DFT results

When n-type carriers in Li3TbBi2 (P-3m1, #164) is calculated with HSE06, the Seebeck coefficient at 600 K (doping 1e+18 per cm³) is 1 μV/K, the Seebeck coefficient at 600 K (doping 1e+19 per cm³) is -34 μV/K, the Seebeck coefficient at 600 K (doping 1e+20 per cm³) is -166 μV/K and the Seebeck coefficient at 600 K (doping 1e+21 per cm³) is -87 μV/K. When Sr2MgBiSb (Cmc21) is calculated with HSE06 with spin–orbit coupling, the undoped conductivity over relaxation time (a, 600 K) is 0.0016 ×10¹⁸ per Ω m s, the undoped conductivity over relaxation time (a, 900 K) is 0.051 ×10¹⁸ per Ω m s, the undoped conductivity over relaxation time (b, 600 K) is 0.00036 ×10¹⁸ per Ω m s, the undoped conductivity over relaxation time (b, 900 K) is 0.011 ×10¹⁸ per Ω m s, the undoped conductivity over relaxation time (c, 600 K) is 0.00054 ×10¹⁸ per Ω m s and the undoped conductivity over relaxation time (c, 900 K) is 0.017 ×10¹⁸ per Ω m s. We ran r2SCAN+rVV10 on C12H12BiBr3N2 (P-1) and found that its energy of formation is -0.15 eV per atom. When Rb5KCl6 (C2/m, #12) is calculated with r2SCAN+rVV10, the distance to the next valence band is 0.00 eV. When MgScNpO6 (P-31c) is calculated with r2SCAN, the r2SCAN gap without the coupling is 1.17 eV. We ran HSE06 with spin–orbit coupling on n-type carriers in MgPTe3 (C2/m, #12) and found that its Seebeck coefficient at 600 K (doping 1e+18 per cm³) is -591 μV/K, its Seebeck coefficient at 600 K (doping 1e+19 per cm³) is -395 μV/K, its Seebeck coefficient at 600 K (doping 1e+20 per cm³) is -212 μV/K and its Seebeck coefficient at 600 K (doping 1e+21 per cm³) is -73 μV/K. We ran HSE06 on BaCaMnTe3 (Cmcm, #63) and found that its calculated band gap is 2.05 eV. When monolayer ZrS2 on Pd(111) is calculated with r2SCAN+rVV10, the unrelaxed work of separation is 1.55 J/m², the spacing is 2.00 Å, the work function of the contact is 5.30 eV and the change of vacuum level on adding the sheet is 0.163 eV. When pyrochlore Gd2Sn2O7(110) contacted by cubic ZrB12(110) is calculated with r2SCAN+rVV10 with HSE06 band edges (remark: this method failed a lab check: a barrier's change between two metals on one substrate; 4f levels left out), the electron barrier is 2.42 eV and the hole barrier is 2.13 eV. We ran r2SCAN with HSE06 band edges on a magnesium substitutional on aluminum in GaAlO3 (Pna21, #33) (Wyckoff site 4a, x = 0.19, y = 0.16, z = 0.41) (remark: further charges may be stable) and found that its emission width at 300 K (electron capture at charge 0) is 0.79 eV. When PtHg2 (P4/mmm, #123) is calculated with PBE0, the Debye temperature is 182 K. When it is measured, the Debye temperature is 167 K (tetragonal, from recoil-free fraction, two-phase HgPt + Hg2Pt sample, 199Hg Mössbauer spectroscopy). When melt-quenched amorphous germanium-arsenic-antimony-selenium (25 at.% Ge, 14 at.% As, 17 at.% Sb and 44 at.% Se) is calculated with r2SCAN with HSE06's shift (remark: a learned potential made the glass), the refractive index at 1550 nm is 3.758. When a 2D sheet of Pd2Se3 (Cmcm, #63) (3 layers thick) is calculated with r2SCAN+D3(BJ), the cleavage energy is 0.40 J/m². We ran r2SCAN on a nitrogen substitutional on oxygen adjacent to an oxygen vacancy in hexagonal lanthanum(III) oxide (P-3m1, #164) (remark: N_O–v_O(+7) has rearranged away from the named sites; N_O–v_O(+7) may not be converged; N_O–v_O(+6) has rearranged away from the named sites; N_O–v_O(+6) may not be converged; a level of N_O–v_O may be missing) and found that its transition level above valence band (+7/+6) is 0.02 eV. We ran r2SCAN on the (120) face of lanthanum yttriate (Imma, #74) (O-terminated, with LaYO beneath) and found that its filled surface states above valence top is 0.29 eV, its empty surface states below conduction bottom is 0.66 eV and its tensile surface stress averaged over directions is -0.5 N/m. We ran HISS on Cr4Al (C2/m, #12) and found that its calculated band gap is 0.00 eV. We ran r2SCAN on niobium(IV) oxide (P-1, #2) and found that its electrons per atom (filled shells, Nb 4d) is 2.9, its band centre from the Fermi level (filled shells, Nb 4d) is -5.52 eV, its electrons per atom (filled shells, O 2p) is 4.8 and its band centre from the Fermi level (filled shells, O 2p) is -6.00 eV. When P-62m CaAgP(0001) on P-3m1 TiS2(0001) is calculated with r2SCAN+rVV10 with HSE06 band edges, the valence offset (film less substrate) is 0.55 eV and the conduction offset (film less substrate) is 0.07 eV. When a lanthanum substitutional on barium in Ba3SrZn2W2O12 (R3m, #160) (Wyckoff site 3a, x = 0, y = 0, z = 0.5) is calculated with DD-RSH-CAM (remark: further charges may be stable), the transition level above valence band (+1/0) is 4.54 eV and the transition level below conduction band (+1/0) is 1.02 eV. We ran r2SCAN on Sn3Pt/a-ZrO2 (remark: a learned potential made the glass; this method failed a lab check: effective work function on HfO₂) and found that its effective work function is 4.26 eV. We ran LDA on Ba2ScTaO6 (P4/mmm, #123) (remark: doubtful) and found that its hole mass (harmonic mean over directions) is 0.766 m_e. When Ba2IrO3 (Immm, #71) is calculated with r2SCAN, the net moment is 0.00 μB per atom. We ran r2SCAN0 on scandium(III) phosphate (P2/c, #13) and found that its calculated band gap is 6.46 eV. In the lab, ScPO4 (I41/amd) shows a band gap of 7.2 eV. We ran r2SCAN+rVV10 with HSE06 band edges on interstitial tellurium in tetradymite Bi2Te2S (at the defect's most favorable μ limit) (remark: further charges may be stable) and found that its formation energy with Fermi level at valence band top (charge +4) is 0.25 eV, its formation energy with Fermi level at valence band top (charge +3) is 0.97 eV, its formation energy with Fermi level at valence band top (charge +2) is 1.29 eV, its formation energy with Fermi level at valence band top (charge +1) is 1.67 eV and its formation energy with Fermi level at valence band top (charge -1) is 3.20 eV. We ran HSE06+D3 on hexagonal close-packed argon and found that its mean electron mass is 0.60 electron masses. In experiments on Ar (solid, Fm-3m), the electron mass is 0.5 m_e (from Wannier series of Xe impurity, impurity exciton spectra). When C12H21NO (P21, #4) is calculated with r2SCAN+rVV10, the mean Bader basin volume (C) is 8.6 Å³, the mean Bader basin volume (H) is 6.4 Å³, the mean Bader basin volume (O) is 16.2 Å³ and the mean Bader basin volume (N) is 9.7 Å³. When Zn on Se's site in ZnBeSe2 (I-42d) is calculated with DD-RSH-CAM, the transition level above valence band (-1/-2) is 3.69 eV and the transition level below conduction band (-1/-2) is 0.35 eV. When Mo2CrNiN (P4/mmm, #123) (at the lattice parameters of Mo2CrPtN) is calculated with PBEsol, the calculated band gap is 0.00 eV. We ran HSEsol on Ag5In2Cl12 (C2/m, #12) and found that its largest atomic moment is 0.16 μB and its magnetisation is 0.01 T. When Sr3Ta2O8 (R-3m) is calculated with SevenNet-0 (machine-learned potential), the lowest optical phonon at the zone centre (negative if imaginary) is -102.5 cm⁻¹. When Fr2KGa9 (I-4m2, #119) is calculated with r2SCAN, the energy above hull is 0.0 meV/atom, the density is 5.96 g/cm³ and the formation energy with spin-orbit coupling is -0.191 eV/atom. When Y5RhAu2 (Pbam, #55) is calculated with r2SCAN, the bulk modulus is 72 GPa.